{"compound": "Ba4 Nb1 O12 Rh3", "space_group": "R-3m, no. 166", "method": "DFT (r2SCAN)", "incompressibility [GPa]": 139}
{"compound": "Ta3 Te2", "space_group": "I4/mmm, no. 139", "method": "r2SCAN+D4", "incompressibility [GPa]": 63}
{"compound": "Pt1 S4 Sn1", "space_group": "P2/m, no. 10", "method": "rVV10", "incompressibility [GPa]": 45}
{"compound": "IrRh2Al3", "space_group": "P4/mmm", "method": "hybrid DFT (HSE06)", "incompressibility [GPa]": 231}
{"compound": "MgZnSe2", "space_group": "Pmma", "method": "PET-MAD-S 1.6 (machine-learned potential)", "incompressibility [GPa]": 54}
{"compound": "Mg3RhPd", "space_group": "Cmcm", "method": "DFT (r2SCAN)", "incompressibility [GPa]": 80}
{"compound": "rock-salt CaTe", "space_group": "Fm-3m", "method": "r2SCAN+D3", "incompressibility [GPa]": 42, "experiment": "bulk modulus 41.8 GPa (high-pressure X-ray diffraction)"}
{"compound": "Li1 Rh3 Zr2", "space_group": "P4/mmm, no. 123", "method": "DFT (r2SCAN)", "incompressibility [GPa]": 144}